formula	space group	system	measured	method	remark	result
NaLi2AlF6	I41/acd	-	-	HSE06	-	calculated band gap 9.9 eV
trigonal KAlGe₃O₈	P3̄m1	-	KAlGe3O8 (paracelsian type, Pnma): density = 3.34 g/cm³	r2SCAN+rVV10	-	density 3.78 g/cm³; cohesive energy 5.20 eV/atom
tetragonal Bi₂CuO₂Br₃	P4̄	-	-	vdW-DF3-opt2	-	density 7.18 g/cm³; energy above competing phases 27 meV/atom
HfSiO4	P6422	-	-	PBE	-	calculated least direct gap 4.21 eV
monoclinic lutetium disilicate (Lu₂Si₂O₇)	C2/m	-	Young's modulus = 198 GPa (beta (type C), ceramic, 300 K, nanoindentation)	PBEsol	-	shear modulus (Hill average) 65.49 GPa; Young's modulus (Hill average) 172.0 GPa; Poisson's ratio (Hill average) 0.313; longitudinal speed of sound in a polycrystal 6.222 km/s; transverse speed of sound in a polycrystal 3.243 km/s
hawleyite (cadmium monosulfide)	-	at 4 GPa	CdS (phase not stated) at ambient pressure: electron mass = 0.21 m_e (weighted average over directions)	SCAN	-	mean electron effective mass 0.15 m_e
trigonal potassium aluminium molybdate (KAlMo₂O₈)	P3̄m1	-	-	evGW0	-	calculated band gap 7.2 eV
tetragonal Lu₂Y₂AgAu₃	P4̄m2	-	-	r²SCAN	-	density 11.37 g/cm³; energy above competing phases 21 meV/atom; cohesive energy 4.52 eV/atom; states at Fermi level 0.51 per eV per atom
monoclinic Pb₂OS	P2₁/m	-	-	r2SCAN+rVV10	-	lowest optical vibration at Γ 44 cm⁻¹; highest vibration at Γ, with the longitudinal shift 429 cm⁻¹
cubic GaN doped with magnesium to a concentration of 10^15.2 cm⁻³ and annealed at 800 °C after growth at 850 °C, anion share 0.9 and a hydrogen pressure of 10^−2 bar	-	-	-	r2SCAN	hydrogen from H2 or its compound with the anion, whichever gives it the lower chemical potential	Fermi level at 300 K 0.285 eV; acceptor level 0.127 eV
rhombohedral Au₃AsSe₃	R3c	-	-	r2SCAN+D4	-	formation energy -0.1 eV/atom
rhombohedral Ca₂Rh₃Ga	R3̄m	-	-	r²SCAN	-	formation energy -0.6 eV/atom
CuAlGeS4	I-4	-	CuAlGeS4 (tetragonal): density = 3.4 g/cm³ (calculated from lattice parameters, X-ray)	r²SCAN	-	density 3.39 g/cm³; energy above competing phases 0 meV/atom; cohesive energy 4.04 eV/atom
fluorite-type SrCl2	Fm-3m	-	volume = 28.23 Å³/atom (diffraction)	PBE+D3(BJ)	-	volume 29 Å³/atom
zincblende boron monophosphide	F4̄3m	+2.4% biaxial strain in the (001) plane	-	PET-OMat-S (machine-learned potential)	-	energy relative to the unstrained cell 14.00 meV/atom; mean in-plane stress, positive in tension 7.757 GPa
hexagonal MnHfS₂	P6₃/mmc	-	-	r²SCAN	-	density 7.29 g/cm³; energy above competing phases 57 meV/atom; cohesive energy 5.22 eV/atom; states at Fermi level 0.13 per eV per atom